Simulation summary

Calculations on Ba3In2O6 in I4/mmm, tetragonal ((110)-plane biaxial strain: -1%) with MACE-MPA-0 (machine-learned potential) yield an E_strain of 1.989 meV/atom and an average in-plane stress (σ_xx + σ_yy)/2 (tensile > 0) of -1.795 GPa.
With r2SCAN+rVV10 with HSE06 band edges, we obtain for the Cu(001)–ZnTiO3(10−14) interface a φ_Bn of 1.63 eV.
With BEEF-vdW, we obtain for 6R-TaS2 an electronic DOS in a window of about ±0.4 eV centered on the Fermi energy of 0.545 states/eV per atom.
Calculations on Ir2GeSb in Pmc2_1, orthorhombic with r²SCAN yield a density of states at the Fermi level of 0.15 per eV per atom.
With r²SCAN, we obtain for La2NiRh in P21/m a spectral reflectance R(λ) at 450 nm of 54 %, a spectral reflectance R(λ) at 550 nm of 58 %, a spectral reflectance R(λ) at 633 nm of 59 % and a spectral reflectance R(λ) at 650 nm of 58 %.
With r²SCAN, we obtain for ordered CoSn0.5Ge0.5 in P2_1/c, monoclinic an average Bader volume of Co of 12.6 Å³, an average Bader volume of Sn of 18.5 Å³ and an average Bader volume of Ge of 14.5 Å³.
Calculations on C13H10Br2FNO in P-1, triclinic with r2SCAN+rVV10 shifted to the HSE06 gap yield a n(0) of 1.83, an electronic contribution to the dielectric constant of 3.34, a refractive index at 589 nm of 1.91, a birefringence in the long-wavelength limit of 0.217, a Δn(589 nm) of 0.255 and an Abbe number V_d of 12.
Calculations on hexagonal La2O3 in P-3m1, trigonal with GGA-PBE yield a length of lattice vector a of 3.940 Å and a lattice parameter c of 6.189 Å. In experiments on La2O3 (P-3m1), a = 3.935, c = 6.128 Å.
Calculations on PtAu3Pd3Al in C2/c with EAM (force field) yield a mean atomic volume of 15.7 A^3/atom.
With HSE06 + SOC, we obtain for mobile electrons in Nb2C in P-3m1, trigonal a S (900 K, doping 1e+18 cm⁻³) of -59 μV K⁻¹, a S (900 K, doping 1e+19 cm⁻³) of -59 μV K⁻¹, a S (900 K, doping 1e+20 cm⁻³) of -59 μV K⁻¹ and a S (900 K, doping 1e+21 cm⁻³) of -57 μV K⁻¹.
With r²SCAN, we obtain for Na3CaMg3AlF14 in R-3m an Al 3p orbital occupancy per atom of 0.5, a band center ε_3p − E_VBM of occupied Al states of -3.02 eV, a F 2p orbital occupancy per atom of 5.8 and a band center ε_2p − E_VBM of occupied F states of -1.32 eV.
With DFT-LDA, we obtain for Ca2BiSbO6 in R-3 an electron band mass of 0.64 m₀.
With r²SCAN, we obtain for V3Mn2Ni in P4/mmm, tetragonal (remark: may be wrong, to judge by measurements) a Curie temperature T_C of 2120 K, a T_MF of 3090 K, a Weiss temperature θ_W of -4830 K and a magnon bandwidth of 896 meV.
Calculations on Mg3VO4 in Pm-3m with r²SCAN yield a maximum on-site magnetic moment of 2.15 μ_B, a magnetization of 0.00 T and a min(E_non-FM) − E_FM of -137 meV per magnetic atom.
With r2SCAN with HSE06 band edges, we obtain for interstitial As in BiAsO4 in P21/c an ε(1-/0) − E_v of 3.32 eV and an E_c − ε(1-/0) of 1.50 eV.
Calculations on CaMn(BO3)2 in R-3, rhombohedral (for T = 600 K) with r2SCAN+U yield a lattice thermal conductivity κ_L of an individual 100 nm crystallite along the a axis of 6.3 W/(m·K), a κ_L along b in a single 100 nm grain of 6.3 W/(m·K) and a single-grain lattice thermal conductivity κ_l (c axis, 100 nm grain) of 2.9 W/(m·K).